Calculated properties

half-Heusler TiPtSn [F-43m] by HSE => calculated band gap 1.5 eV
Na2NiIrO4 [P2/m, monoclinic] by r²SCAN+U => calculated band gap 0.3 eV
Ca2AcHF6 [Imm2, orthorhombic] by r²SCAN => calculated band gap 4.9 eV
NaNSiO [R3m, rhombohedral] by r²SCAN => calculated band gap 0.2 eV
CsSb4O6Cl [P6/mmm] by HSE => calculated band gap 3.8 eV
Ca4GeSeS4 [Pmn2_1, orthorhombic] by r²SCAN => calculated band gap 1.9 eV
sphalerite zinc selenide, -0.8% biaxial strain in the (001) plane by rSCAN => calculated band gap 1.9 eV [experiment: unstrained ZnSe (sphalerite, F-43m): band gap 2.58 eV (at Γ)]
CeReB4 [Pbam, orthorhombic] by r²SCAN => calculated band gap 0.0 eV
BaNbS3 [P63/mmc] by HSE => calculated band gap 0.0 eV
Se4S5 [C2] by G0W0 with spin-orbit coupling => calculated band gap 2.6 eV
K4WGeP4 [I222, orthorhombic] by r²SCAN+rVV10 => calculated band gap 0.9 eV
BaZnAs2 [Imm2, orthorhombic] by r²SCANh => calculated band gap 0.4 eV
In12P6As3Bi2Sb [P1, triclinic] by HSE (remark: doubtful: the gap is so narrow that the bands may be crossed or inverted) => calculated band gap 0.0 eV
SrPtN [I4/mmm, tetragonal] by r²SCAN => calculated band gap 0.0 eV
Li2ClI [R-3m, rhombohedral], -3.6% biaxial strain in the (10-10) plane by TASK => calculated band gap 5.5 eV
ScCBr [C2/m, monoclinic] by r²SCAN+rVV10 => calculated band gap 0.0 eV
zinc-blende GaAs [F-43m] by r²SCAN => calculated band gap 1.0 eV [experiment: band gap 1.4 eV (cubic, 298 K)]
Sr2RuH6 [Fm-3m, cubic] by DD-r²SCANH with spin-orbit coupling => calculated band gap 4.6 eV
WGeSi [I4mm, tetragonal], (110) surface plane, 13.9 Å film by GGA-PBE => calculated band gap 0.0 eV
osmium diphosphide [Immm, orthorhombic] by r²SCAN+rVV10 => calculated band gap 0.0 eV [experiment: OsP2 (Pnnm): band gap 1.13 eV (powder, 298 K, diffuse reflectance)]
TlTaS2 [P6_3/mmc, hexagonal] by r²SCAN => calculated band gap 0.0 eV
AlInN2 [R-3m, rhombohedral], on the lattice of ScInN2 by GGA-PBEsol => calculated band gap 0.8 eV [experiment: Al0.5In0.5N (alloy, wurtzite, P63mc): optical gap 2.56 eV (film, sputtered on sapphire, degenerate n-type 10^20-10^21 cm-3, Burstein-Moss shifted)]
PbMgB2O5 [P-1] by an optimally tuned hybrid with spin-orbit coupling => calculated band gap 4.6 eV
Ca3BiPAs2 [P-6m2] by DFT-LDA => calculated band gap 0.0 eV